rock-salt lanthanum monosulfide, +2% biaxial strain in the (001) plane / PET-OMAD-S (machine-learned potential) / energy difference ΔE with respect to the unstrained lattice: 14.21 meV atom⁻¹ / mean in-plane normal stress in the tension-positive convention: 4.328 GPa
YRhSi₃ [I4mm] / r²SCAN with the coupling to phonons / Sommerfeld constant γ from r2SCAN: 4.97 mJ/(mol K²)
hcp Mg [P63/mmc], at 6 GPa / DFT-PBEsol / phonon contribution to the basal-plane electrical resistivity at room temperature: 3.131 μΩ-cm / phonon contribution to the c-axis resistivity at room temperature: 2.787 μΩ-cm / electron-phonon coupling parameter: 0.181 / electron mean free path (EMFP) at room temperature: 33.51 nm [experimental value: Mg (hcp, P63/mmc) at ambient pressure: resistivity = 4.55 μΩ cm (single crystal, in the basal plane, 293 K), resistivity = 3.85 μΩ cm (single crystal, along c, 293 K), electron–phonon coupling constant = 0.29 (tunnelling, proximity tunnel effect)]
body-centered cubic barium, at 1.5 GPa / revTPSS / theoretical VBM–CBM gap: 0.0 eV [experimental value: Ba (Im-3m) at ambient pressure: band gap = 0 eV (a metal, no gap)]
NiRhAl₂ [P4/mmm] / LDA (VWN) / theoretical VBM–CBM gap: 0.0 eV
antiperovskite Mn₃RhN / DFT-r2SCAN / atomic volume: 12 Å³/atom [experimental value: volume = 12.19 Å³/atom (diffraction)]
WSe₂ with Ti impurities at 10^19.8 cm⁻³, grown at 1100 °C under conditions corresponding to 0.76 on a scale from anion-poor (0) to anion-rich (1) / VASP (PBEsol) (remark: in holes, at the solubility limit) / log10 of the doping limit in cm⁻³: 19.15
SrLu11Ir12 [Cmmm], (110) surface, another cut / DFT-r2SCAN / surface energy γ: 1.7 J m-2
Cs2SrPbF6 [I4/m] / r²SCAN+rVV10 / formation energy with respect to competing phases: 20 meV atom⁻¹
Zr₃Os [I222] / DFT-r2SCAN / D_calc: 9.26 g cm⁻³ / formation energy with respect to competing phases: 16 meV atom⁻¹ / E_coh: 6.59 eV atom⁻¹ / total DOS at the Fermi energy: 1.17 per eV per atom
Li₁₀Sc₃TeI₁₇ [I-4c2] / DFT-r2SCAN / atomic volume: 32 Å³/atom
cesium germanium iodide [R3m] / DD-r²SCANH with spin-orbit coupling / difference between the lowest direct and fundamental band gaps (E_dir − Eg) in DD-r2SCANH: 0.00 eV
NbMoAlC [P-6m2] / DFT-r2SCAN / atomic volume: 14 Å³/atom
BaAlGeH [P3m1], at 2 GPa / DFT-PBEsol / wavenumber of the lowest-lying optical phonon at the Brillouin zone centre (negative if imaginary): 115.8 cm⁻¹
TlIn(OH)₄ [C2] / DFT-PBEsol / D_calc: 5.55 g cm⁻³
Rb₂HfO₃ [Cmcm] / r²SCAN+rVV10 / D_calc: 5.81 g cm⁻³ / formation energy with respect to competing phases: -46 meV atom⁻¹ / E_coh: 5.56 eV atom⁻¹